Q: What does r2SCAN give for a (10-10) slab of MAX-phase Zr2InN (top layer a half layer of N, then Zr2In)?
A: The half the trace of the surface stress tensor (tensile positive) is 0.0 N/m.

Q: What does r²SCAN+rVV10 shifted to the HSE06 gap give for C11H12NO5P in P2_1, no. 4?
A: The optical absorption edge at 1 μm⁻¹ (direct transitions only) is 4.62 eV, the theoretical absorption onset relative to the band gap is 0.12 eV, the optical absorption edge at 10 μm⁻¹ (direct transitions only) is 5.15 eV, the α_dir(589 nm) is 0.00 per μm and the ideal solar conversion efficiency of a 0.5 micron thick PV cell without phonon-assisted absorption is 0.0 %.

Task: estimate the r²SCAN+rVV10 with HSE06 band edges result for O on S's site in ZrS3 in Cmcm (site 4c at 0 0.72 0.25, in the growth that favours it most).
Answer: midgap formation energy 1.32 eV

Task: estimate the r2SCAN result for the silver bismuth zinc oxide AgBiZnO4 in Imma, no. 74 (remark: may be too low, without LO-TO splitting).
Answer: highest phonon frequency ω_max 528 cm^-1

Task: estimate the r2SCAN result for the zirconium tin nitride Zr3SnN2 in P6_3/mmc, no. 194.
Answer: formation energy from the elements -1.5 eV per atom

Task: estimate the Boltzmann equation in r²SCAN result for the strontium platinum arsenide SrPt4As6 in R-3, no. 148 (temperature: 300).
Answer: isotropic average of the lattice thermal conductivity tensor at 300 K (Boltzmann transport, r2SCAN meta-GGA) 11.72 W/m-K, κ_lat along the lowest-conductivity axis (T = 300 K, BTE, r²SCAN) 10.44 W/m-K, κ_L,max/κ_L,min at 300 K (r2SCAN, BTE) 1.37, average phonon broadening relative to mode frequency at 300 K from the BTE with the r2SCAN functional 0.45 % and off-diagonal fraction κ_OD/κ_L at 300 K (BTE, r2SCAN) 0.83 %

Q: What does r²SCAN+rVV10 give for BaAsN in C2/m, no. 12?
A: The formation energy from the elements is -0.9 eV per atom.

Q: What does r²SCAN+D3(BJ) give for the Ca-Pd-Cu-Zn compound Ca4PdCuZn2 in P-6m2, no. 187?
A: The mean atomic volume is 28 Å³ per atom.

Task: estimate the r²SCAN+rVV10 shifted to the HSE06 gap result for SbSeS5 in P1, no. 1.
Answer: refractive index n at 40° from [010] (λ = 589 nm) 2.60, refractive index at 16° from [001] at a wavelength of 589 nm 2.79 and n(589 nm) at 49° from the a axis 2.91

Task: estimate the r²SCAN+D4 result for Bi2GeTe4 in R-3m, no. 166.
Answer: mean atomic volume 33 Å³ per atom
Measurements on it find a volume of 29.61 Å³/atom (diffraction).

Task: estimate the r²SCAN+rVV10 with HSE06 band edges result for trigonal MgBr2(0001) grown on cubic GaN(100).
Answer: ΔE_v (MgBr2 relative to GaN) -3.16 eV and ΔE_c (MgBr2 relative to GaN) -0.707 eV

Q: What does r2SCAN give for LaMn2GeN in Cmcm, no. 63?
A: The energy above the convex hull is 0.0 meV per atom, the E_coh is 4.70 eV per atom and the ρ_calc is 6.69 g cm⁻³.

Q: What does r²SCAN + spin-orbit coupling give for electrons in Sb4SiTe7 in P-3m1 (remark: The undoped crystal's own electrons and holes change the coefficient by 10 μV/K or more up to 10¹⁹ per cm³ at 300 K, up to 10¹⁹ at 600 K and up to 10²⁰ at 900 K, and the second set's often at heavier doping and lower temperature too. Those values, of which some even have their sign reversed, hang on the gap, and on giving electrons and holes the same relaxation time. r2SCAN usually makes a gap too narrow. HSE06 gives these bands a gap of 0.08 eV)?
A: The 900 K Seebeck coefficient when doped to 1e+21 carriers per cubic centimeter is -103 μV K⁻¹.

Task: estimate the r²SCAN+rVV10 result for Mo3S4Te2 in Cm, no. 8.
Answer: bulk modulus K 50 GPa

Task: estimate the r2SCAN result for MgGa2SiN4 in I-42m, no. 121.
Answer: mean Mg on-site force constant 199 N/m, mean Ga on-site force constant 296 N/m, mean Si on-site force constant 543 N/m and mean N on-site force constant 338 N/m

Task: estimate the r2SCAN result for Zn4MnSe4S in Imm2 (at 300 K).
Answer: frequency at which the normalised accumulated lattice thermal conductivity for 100 nm crystallites reaches 50% 58 cm^-1 and frequency at which the normalised accumulated lattice thermal conductivity for 100 nm crystallites reaches 90% 132 cm^-1

Task: estimate the r²SCAN with HSE06 band edges result for a S self-interstitial in perovskite CaHfS3 (at the chemical potential limit most favorable to the defect) (remark: further charges may be stable).
Answer: formation energy in the +4 charge state with the Fermi level at the valence band maximum 0.59 eV, formation energy in the +3 charge state with the Fermi level at the valence band maximum 0.67 eV, formation energy in the +2 charge state with the Fermi level at the valence band maximum 0.69 eV, formation energy in the +1 charge state with the Fermi level at the valence band maximum 1.15 eV, formation energy in the 0 charge state with the Fermi level at the valence band maximum 1.47 eV and formation energy in the -1 charge state with the Fermi level at the valence band maximum 4.07 eV

Task: estimate the HSE06+D3(BJ) result for HfTi2S5Se in P3m1, no. 156.
Answer: mean atomic volume 19 Å³ per atom

Task: estimate the r²SCAN+rVV10 result for BaCeAgTe2Se in Cmcm, no. 63.
Answer: mean atomic volume 31 Å³ per atom

Task: estimate the r2SCAN result for LaNb(PO4)2(SO4) in Cc, no. 9.
Answer: phonon free energy F_ph(50 K) 90 meV per atom, phonon free energy F_ph(100 K) 88 meV per atom, phonon free energy F_ph(200 K) 78 meV per atom, phonon free energy F_ph(298 K) 62 meV per atom, phonon free energy F_ph(600 K) -18 meV per atom and phonon free energy F_ph(1000 K) -177 meV per atom

Q: What does r2SCAN give for Cu2AsSe4 in P-42m?
A: The per-atom electron population of the occupied Cu(3d) states is 9.6, the occupied Cu 3d band centre relative to E_F is -2.38 eV, the per-atom electron population of the occupied As(4s) states is 1.6, the occupied As 4s band centre relative to E_F is -12.38 eV, the per-atom electron population of the occupied As(4p) states is 2.9 and the per-atom electron population of the occupied Se(4p) states is 4.5.

Task: estimate the r2SCAN result for Sc4Nb2Ga3C3 in C2/c.
Answer: DOS at the Fermi level 0.37 per eV per atom

Q: What does r2SCAN give for the W-Cr compound W5Cr in Cmmm, no. 65?
A: The orbital-resolved DOS at E_F for W 5d (eV⁻¹ per W atom) is 0.31 and the orbital-resolved DOS at E_F for Cr 3d (eV⁻¹ per Cr atom) is 0.76.

Q: What does SCAN+rVV10 give for C9H10P2 in P2_1, no. 4?
A: The theoretical band-gap energy is 3.3 eV.